Computed values

Formula & Symmetry & Theory & Result & experiment \\
\hline
ZnIn$_{2}$GeO$_{6}$ & R3 & HSE06 & calculated E$_{g}$^dir 3.13 eV; density ρ 6.94 g cm⁻³; energy relative to competing phases 86 meV/atom & - \\
Ga(NH$_{2}$)F$_{2}$ & Imm2 & HSE06+D3 & calculated E$_{g}$^dir 6.58 eV; density ρ 3.29 g cm⁻³; energy relative to competing phases 22 meV/atom & - \\
ZrSe$_{2}$S & P2$_{1}$/m & HSE06 & calculated E$_{g}$^dir 1.39 eV & - \\
Cs$_{2}$AuClF$_{8}$ & Immm & HSE06 & calculated E$_{g}$^dir 4.73 eV & - \\
yttrium oxide Y$_{2}$O$_{3}$ & R$\bar{3}$c & HSE06 & calculated E$_{g}$^dir 6.16 eV & Y2O3 (Ia-3): band gap 5.8 eV \\
SrCa$_{2}$(O$_{2}$)$_{3}$ & I4/mmm & HSE06 & calculated E$_{g}$^dir 4.83 eV & - \\
strontium cadmium hafnium oxide SrCdHf$_{2}$O$_{6}$ & Pmn2$_{1}$ & HSE06 & calculated E$_{g}$^dir 4.69 eV & - \\
cesium tin antimonide CsSnSb & Imm2 & HSE06 & calculated E$_{g}$^dir 1.26 eV & - \\
barium calcium rhodium hydride BaCaRhH$_{5}$ & P4/nmm & HSE06 & calculated E$_{g}$^dir 0.92 eV & - \\
Ra2MgF6 & I4/mmm & HSE06 & calculated E$_{g}$^dir 8.54 eV & - \\
ZnWO$_{2}$Cl$_{4}$ & I$\bar{4}$m2 & HSE06 & calculated E$_{g}$^dir 1.48 eV & - \\
Mg3SbN & Pm-3m & HSE06 & calculated E$_{g}$^dir 1.56 eV; calculated SOC-corrected band gap 1.25 eV & Mg3SbN (Pm-3m): smallest direct gap 1.3 eV (film, 295 K, optical absorption onset) \\
potassium tantalum nitride KTaN$_{2}$ & P4/nmm & r2SCAN & calculated E$_{g}$^dir 0.46 eV & KTaN2 (Pbca): band gap 2.5 eV (powder, diffuse reflectance) \\
Ge$_{4}$Te$_{3}$S & R3m & HSE06 & calculated E$_{g}$^dir 0.46 eV; density ρ 5.46 g cm⁻³ & - \\
calcium tantalum nitride Ca$_{2}$TaN$_{3}$ & C2/m & LDA & calculated E$_{g}$^dir 1.27 eV & - \\
strontium lanthanum vanadium oxide Sr$_{5}$La$_{2}$V$_{2}$O$_{11}$ & I4/mmm & r2SCAN+U & calculated E$_{g}$^dir 0.52 eV & - \\
NaCuO2 & C2/m & HSE06 & calculated E$_{g}$^dir 2.86 eV & - \\
CsHgCl3 & P3221 & HSE06 & calculated E$_{g}$^dir 2.69 eV & - \\
Cs2NaCuSe6 & C2 & r2SCAN+rVV10 & calculated E$_{g}$^dir 1.04 eV & - \\
AlBO3 & C2/c & r2SCAN0 & calculated E$_{g}$^dir 9.95 eV; density ρ 3.81 g cm⁻³; energy relative to competing phases 41 meV/atom & - \\
CaY$_{2}$H$_{4}$O$_{2}$ & Imm2 & r2SCANh & calculated E$_{g}$^dir 2.14 eV; density ρ 3.67 g cm⁻³ & - \\
CuSeCN & P63mc & HSE06 & calculated E$_{g}$^dir 3.12 eV & - \\
KLiSe & P4/nmm & HSE06 & calculated E$_{g}$^dir 3.55 eV & - \\
Cs$_{4}$SbCl & P4/mmm & HSE06 & calculated E$_{g}$^dir 1.07 eV & - \\
barium aluminum hydride BaAl$_{2}$H$_{8}$ & R$\bar{3}$m & HSE06 & calculated E$_{g}$^dir 5.17 eV & - \\
TaI3Br & Cm & HSE06 & calculated E$_{g}$^dir 1.55 eV; calculated SOC-corrected band gap 1.19 eV & - \\
K$_{3}$Sc(O$_{2}$)$_{3}$ & R$\bar{3}$c & r2SCAN & calculated E$_{g}$^dir 3.09 eV & - \\
Ba$_{2}$ScO$_{3}$F & I4mm & HSE06 & calculated E$_{g}$^dir 5.25 eV & - \\
sodium barium nitride NaBaN & P$\bar{6}$2m & HSE06 & calculated E$_{g}$^dir 1.43 eV & - \\
cesium mercury gallium fluoride CsHgGaF$_{6}$ & Pmmm & HSE06 & calculated E$_{g}$^dir 5.22 eV & - \\
Li$_{3}$CrH$_{2}$O$_{2}$ & I4/mmm & PBE0 & calculated E$_{g}$^dir 5.03 eV; density ρ 2.86 g cm⁻³ & - \\
Ni$_{2}$O(SO$_{4}$) & I4$_{1}$/amd & r2SCAN+U & calculated E$_{g}$^dir 3.14 eV & - \\